First-principles data

triclinic RbSc3In3NO2F20 [P-1, #2] by DFT (r2SCAN) => volume per atom 15.4 Å3/atom
rock-salt tantalum carbide by BLYP => volume per atom 11.6 Å3/atom; vs expt.: volume = 11.04 Å³/atom (diffraction)
orthorhombic Ni2Ca3Ge2 [Pbcm, #57] by DFT (r2SCAN) => volume per atom 20.4 Å3/atom
orthorhombic ScMnTlS3 [Cmcm, #63] by DFT (r2SCAN) => volume per atom 22.9 Å3/atom
TiZr [I4/mmm] by r²SCAN+SOC => volume per atom 20.1 Å3/atom
Sr2CuO4 [I4/mmm] by hybrid DFT (HSE06) => volume per atom 13.0 Å3/atom
monoclinic Ti2NiHfSi4 [Pm, #6] by DFT (PBEsol) => volume per atom 14.8 Å3/atom
orthorhombic RhPtBa2N2 [Pmmm, #47] by DFT (r2SCAN) => volume per atom 20.8 Å3/atom
SrSn2P2 [R-3m] by r²SCAN+rVV10 => volume per atom 25.7 Å3/atom
Ga3Ge2As3H4Cl4 [P3m1] by r²SCAN+rVV10 => volume per atom 21.5 Å3/atom
tetragonal Li2CaSr3 [P4/mmm, #123] by SevenNet-0 (machine-learned potential) => volume per atom 41.6 Å3/atom
C2H8Cl2N4NiS2 [Cc] by r²SCAN+rVV10 => volume per atom 12.3 Å3/atom; vs expt.: volume = 13.37 Å³/atom (100 K, diffraction)